Au9In4 (γ' (γ-brass type), P-43m, 52 atoms per cell, idealised formula of phase with homogeneity range) was studied experimentally, and its volume of the conventional unit cell equals 947 Å³. CsDyZnTe3 (Cmcm, 24 atoms per cell, 153 K, diffraction) was studied experimentally, and its volume of the conventional unit cell equals 851 Å³. As measured, PbTeO3 (tetragonal, P41, Z = 4) is found to have a volume of the conventional unit cell of 335 Å³. NbGa3 (I4/mmm, Z = 2, 293 K, diffraction) was studied experimentally, and its volume of the conventional unit cell equals 125 Å³. As measured, CaH6C2O7 (P-1, 32 atoms per cell, diffraction) is found to have a volume of the conventional unit cell of 324 Å³. CeSn3 (cubic, Pm-3m, 4 atoms per cell) was studied experimentally, and its volume of the conventional unit cell equals 105 Å³. As measured, Zr4Ru2N (Fd-3m, 112 atoms per cell, powder, X-ray diffraction) is found to have a volume of the conventional unit cell of 1860 Å³. CdH7C6I2NO (P-1, Z = 2, 293 K, diffraction) was studied experimentally, and its volume of the conventional unit cell equals 548 Å³. As measured, Ba2CdOsO6 (double perovskite, Fm-3m, 40 atoms per cell) is found to have a volume of the conventional unit cell of 585 Å³. H7C6N3O (C2/c, Z = 8, 293 K, diffraction) was studied experimentally, and its volume of the conventional unit cell equals 1240 Å³. As measured, CuI (zincblende (B3), F-43m, 8 atoms per cell, 298 K) is found to have a volume of the conventional unit cell of 220 Å³. Bi2Se3 (R-3m, hexagonal axes, Z = 3, diffraction) was studied experimentally, and its volume of the conventional unit cell equals 426 Å³.